First-principles data

Compound & Symmetry & Case & Theory & Result & measured \\
\hline
BeO(10$\bar{1}$0) with an InAs(110) overlayer, fit 2 & - & - & r2SCAN+rVV10 & interfacial work of separation 0.658 J m-2; minimum interfacial distance 2.32 Å; potential step due to the interface dipole 0.251 eV & - \\
NbInF$_6$(100) surface & No. 225 & terminated by F over InNbF$_4$, from the bulk band edges & DFT (r2SCAN) & E$_{vac}$ − E$_{VBM}$ 7.2 eV & - \\
R-3m LaCuO2(01-12) on R-3m AgScO2(11-20) & - & - & r2SCAN+rVV10 & interfacial work of separation 1.12 J m-2; minimum interfacial distance 2.08 Å; potential step due to the interface dipole -0.15 eV & - \\
Sr3In3Ga2 & Cmcm & - & DFT (r2SCAN) & cell volume per atom 29 Å³/atom & - \\
MgAgAs-type SnAuSc & - & point defect H$_{i}$ & r2SCAN with HSE06 band edges & (+1/0) defect level above the top of the valence band 0.02 eV; (+1/0) defect level below the bottom of the conduction band 0.29 eV; (0/-1) defect level above the top of the valence band 0.03 eV; (0/-1) defect level below the bottom of the conduction band 0.28 eV & - \\
CuAg$_2$ & No. 156 & point defect Au$_{Ag}$ (site 6 of 6), 1 in 24 & DFT (r2SCAN) & substitution energy -0.3 eV & - \\
ZrSc$_4$Mg & No. 123 & - & MACE-MPA-0 (machine-learned potential) & lowest zone-center optical phonon frequency (negative if imaginary) 83.30 1/cm & - \\
Ni$_4$Sc$_3$ & No. 148 & - & DFT (r2SCAN) & number of electrons in occupied 3d states per Sc atom 1.9; scandium 3d band centre (filled states only, Fermi level at zero) -2.26 eV; number of electrons in occupied 3d states per Ni atom 8.9; nickel 3d band centre (filled states only, Fermi level at zero) -1.94 eV & - \\
Cu$_2$NiCa & No. 166 & - & DFT (r2SCAN) & unscreened Drude ħω_p 4.00 eV; lowest bare plasma energy over all polarisations 3.87 eV; lowest plasmon energy ħω_pl 9.79 eV; localized surface plasmon resonance quality factor −ε$_1$/ε$_2$ at 633 nm 0.34; solar absorptivity of the opaque material 36 %; visible transmittance T$_{vis}$ at a film thickness of 10 nm 28 % & - \\
Al$_7$Te$_{10}$ & No. 155 & - & r2SCAN+rVV10 & modulus of rigidity (G) 16.8 GPa; E-modulus 40.7 GPa; Poisson's ratio 0.21; density 4.45 g/cm3; bulk modulus (K) 23.3 GPa; A^U 0.13 & - \\
ULaBa$_2$S$_6$ & No. 14 & - & r2SCAN+rVV10 & number of electrons in occupied 5f states per U atom 2.8; uranium 5f band centre (filled states only, valence band top at zero) -0.92 eV; number of electrons in occupied 3p states per S atom 4.8; sulfur 3p band centre (filled states only, valence band top at zero) -1.82 eV & - \\
SnBa$_2$S$_4$ & No. 40 & - & hybrid DFT (HSE06) & calculated smallest direct band-gap energy E$_g$,dir 3.56 eV; calculated SOC-corrected band gap 3.53 eV; calculated lowest direct energy gap with spin–orbit effects 3.53 eV & - \\
FeAgNaBr$_4$ & No. 10 & - & hybrid DFT (HSE06) & cell volume per atom 28 Å³/atom & - \\
ScAlSe3 & Ama2 & - & hybrid DFT (HSE06) & calculated smallest direct band-gap energy E$_g$,dir 2.39 eV & - \\
SnMoP$_2$O$_8$ & No. 12 & - & r2SCAN+U & logarithmic volume derivative of the magnetic moment 0.04; bulk modulus (K) 58.4 GPa & - \\
ordered Mg$_{0.25}$Hg$_{0.125}$Zn$_{0.625}$Se & No. 156 & -1.5% uniaxial strain along [11-20] & DFT (PBEsol) & lowest zone-center optical phonon frequency (negative if imaginary) 15.13 1/cm & - \\
C14H14Cl4O & P-1 & - & r2SCAN+rVV10 & cell volume per atom 10 Å³/atom & - \\
Li$_4$ZnN$_6$H$_{12}$ & No. 20 & - & DFT (r2SCAN) & Fröhlich coupling constant α for electrons 1.74; polaron binding energy E$_{pol}$ (electron) 122 meV; electron effective mass including polaronic renormalisation 0.71 m₀; hole Fröhlich coupling constant 3.90; E$_{bind}$ of the hole polaron 279 meV; average LO phonon energy 69 meV & - \\
ordered Mg$_{0.5}$Hg$_{0.5}$Se & No. 8 & - & HSE06 + spin-orbit coupling & intrinsic σ/τ at 900 K 0.00071 ×10¹⁸ per Ω m s & - \\
Ir$_2$RhNi & No. 12 & - & DFT (r2SCAN) & N(E$_F$) with SOC 1.02 per eV per atom; atomisation energy per atom including spin-orbit effects 5.66 eV/atom & - \\
C$_6$H$_8$N$_4$S & No. 15 & - & r2SCAN+rVV10 shifted to the HSE06 gap & direct absorption edge (α = 1 μm⁻¹) 3.97 eV; calculated optical absorption onset relative to E$_g$ 0.07 eV; direct absorption edge (α = 10 μm⁻¹) 4.09 eV; direct-transition absorption coefficient α(589 nm) 0.00 per μm; η$_{max}$ of an ideal 0.5 μm thick solar cell (direct transitions only) 0.0 % & - \\
CrAg$_2$BaS$_4$ & No. 23 & - & DFT (r2SCAN) & principal component of the electric field gradient at the silver site -13.5 ×10²¹ V/m²; (V$_{xx}$ − V$_{yy}$)/V$_{zz}$ at the Ag site 0.40; principal component of the electric field gradient at the barium site -4.06 ×10²¹ V/m²; (V$_{xx}$ − V$_{yy}$)/V$_{zz}$ at the Ba site 0.62; modulus of the barium nuclear quadrupole coupling e²Qq/h 23.1 MHz; highest nuclear quadrupole resonance frequency of barium 12.3 MHz & - \\
ordered In$_{0.125}$Al$_{0.875}$N & No. 8 & mobile electrons & PBEsol on HSE06 bands & m*$_{DOS}$ (all valleys, 300 K) 0.30 m₀; effective DOS at 300 K 0.40 ×10¹⁹ per cm³; modeled Seebeck coefficient at a carrier concentration of 1 × 10¹⁸ cm⁻³ and 300 K -300 μV K⁻¹; PF_max (model, 300 K) 17 μW/(cm K²); high-frequency dielectric constant 4.30; static relative permittivity 8.4 & - \\
SbAs & No. 160 & - & DFT-LDA & calculated band gap 0.0 eV & band gap 0 eV (metallic, no gap) \\
Rb2CoPt2Se4 & C2/m & - & r2SCAN+rVV10 & paramagnetic Curie–Weiss temperature -21 K & - \\
YTa3O9 & P1 & - & DFT (r2SCAN) & E_above_hull 46 meV per atom; cohesive energy 7.39 eV/atom; density 7.30 g/cm3; spin-orbit-corrected formation energy per atom -3.262 eV/atom & - \\
RuZrI$_6$ & No. 157 & - & HSE06+D3(BJ) & calculated largest E$_g$ near the Fermi energy 2.178 eV; calculated occupied-unoccupied gap 2.178 eV & - \\
FeLiP$_2$O$_7$ & No. 4 & - & hybrid DFT (HSE06) & largest absolute integrated magnetization in any Fe atomic sphere 4.09 Bohr magnetons & ordered moment 4.6 μB (for Fe, at 1.5 K) \\
ScCeSrO$_4$ & No. 36 & - & r2SCAN+U & total magnetic moment per atom 0.1 μB/atom & - \\
IrRhMn$_4$ & No. 123 & - & DFT (r2SCAN) & modulus of rigidity (G) 80 GPa; E-modulus 203 GPa & - \\
Ni3Fe & I4/mmm & - & rVV10 & electronic density of states near the Fermi level (within about 0.2 eV) 0.999 states/eV per atom; avg. Fermi velocity v$_F$ 2.365 10⁵ m/s; spin polarization near E$_F$ -66.31 %; maximum local spin moment 2.711 Bohr magnetons & Ni3Fe (Pm-3m): ordered moment 2.97 μB (for Fe, neutron diffraction) \\
SnAg$_7$ & No. 225 & - & DFT (r2SCAN) & cell volume per atom 18 Å³/atom & - \\